{"compound": "Co-Ni-Cu compound CoNi5Cu2", "space_group": "No. 139", "method": "r2SCAN", "Bader volume averaged over Co sites [Å3]": 10.2, "Bader volume averaged over Ni sites [Å3]": 10.8, "Bader volume averaged over Cu sites [Å3]": 11.0}
{"compound": "Sr2Tc2Ge2N", "space_group": "No. 12", "method": "r2SCAN", "Tc 4d electron count per atom (filled states)": 6.1, "mean energy of the filled technetium 4d states measured from the Fermi level [eV]": -2.43, "Ge 4s electron count per atom (filled states)": 1.6, "mean energy of the filled germanium 4s states measured from the Fermi level [eV]": -8.72, "Ge 4p electron count per atom (filled states)": 3.3, "mean energy of the filled germanium 4p states measured from the Fermi level [eV]": -2.60}
{"compound": "Hf4CN3", "space_group": "R-3m", "method": "PBEsol", "crystallographic density D_x [g cm⁻³]": 13.70, "energy relative to the most stable decomposition products [meV/atom]": 16, "density of states at the Fermi level [per eV per atom]": 0.27}
{"compound": "Zn2SnGeP4", "space_group": "No. 5", "system": "ordered, space group C2", "method": "SevenNet-l3i5+D3(BJ) (machine-learned potential)", "G_Hill [GPa]": 27.79, "E_VRH [GPa]": 73.77, "highest Γ-point phonon frequency of the simulation cell [cm⁻¹]": 335.9, "relative energy vs. I-4 ordering [meV/atom]": 3.109, "isotropic Poisson ratio (VRH)": 0.327, "speed of sound (longitudinal, polycrystalline) [km/s]": 4.952}
{"compound": "beta′-Mg9Si5", "method": "r2SCAN shifted to the HSE06 gap", "zero-frequency electronic refractive index": 4.81, "electronic dielectric constant": 23.1, "real refractive index (589 nm)": 5.32, "Δn (long-wavelength limit)": 0.073, "589 nm birefringence": 1.253, "absorption threshold for vertical transitions at α = 1 μm⁻¹ [eV]": 1.12}
{"compound": "MnCo3Ge2 (manganese cobalt germanide)", "space_group": "No. 164", "system": "spin polarization neglected", "method": "r2SCAN", "formation energy per atom [eV atom⁻¹]": 0.21}
{"compound": "CuGaTe2 (copper gallium telluride)", "space_group": "No. 160", "system": "absolute temperature 300 K", "method": "r2SCAN+rVV10", "remark": "metallic, and in good metals electrons carry most of the heat; the lattice part leaves out scattering by electrons, so may be too high", "a-axis κ_ph within one 100 nm crystallite [W/m-K]": 5.2, "b-axis lattice thermal conductivity of a single 100 nm grain [W/m-K]": 5.2, "lattice thermal conductivity along the c axis within a single 100 nm grain [W/m-K]": 4.1}
{"compound": "InTaO4(010)/PtF4(010) heterostructure", "method": "r2SCAN+rVV10 with HSE06 band edges", "valence band discontinuity ΔE_v (positive if higher in InTaO4) [eV]": 1.41, "conduction band discontinuity ΔE_c (positive if higher in InTaO4) [eV]": 3.47}
{"compound": "La2TiVS6", "space_group": "P21/c", "method": "r2SCAN", "formation energy per atom [eV atom⁻¹]": -2.00}
{"compound": "Cr(110)/TiC(001) (rock salt structure) interface", "method": "r2SCAN+rVV10", "work of separation W_sep [J m⁻²]": 3.47, "interfacial work of adhesion (bounded above by 2γ of the metal) [J m⁻²]": 3.47, "angle of contact [deg]": 83.8, "equilibrium interfacial distance d_0 [Å]": 1.61}
{"compound": "BaZrO3", "space_group": "I4/mcm", "system": "electrons", "method": "HSE06 + spin-orbit coupling", "(PF/τ)_max (300 K, abs(S) ≥ 100 μV/K) [×10¹⁰ W/(m K² s)]": 12}
{"compound": "Cu2SnTe3", "space_group": "Cmc21", "method": "PBEsol", "cell volume per atom [Å³ per atom]": 28.0}
{"compound": "Na10Mn2O9 (sodium manganese oxide)", "space_group": "No. 2", "method": "r2SCAN+U", "distance to the convex hull [meV/atom]": 76, "crystallographic density D_x [g cm⁻³]": 2.69}
{"compound": "Hf2TiAlC (hafnium titanium aluminum carbide)", "space_group": "No. 123", "method": "r2SCAN", "carbon electric field gradient (V_zz) [×10²¹ V/m²]": -0.74, "η of the EFG at C": 0.00}
{"compound": "monoclinic tetrathiafulvalene (C6H4S4)", "system": "pressure: 6 GPa", "method": "rVV10", "cell volume per atom [Å³ per atom]": 11.1, "observed": "C6H4S4 (P21/c) at ambient pressure: volume 13.85 Å³/atom (98 K, diffraction)"}
{"compound": "KMnF3", "space_group": "Pnma", "method": "r2SCAN+U and HSE06", "static k value": 8.9, "observed": "KMnF3 (phase not stated): static permittivity 8.7 (85 K, infrared reflection)"}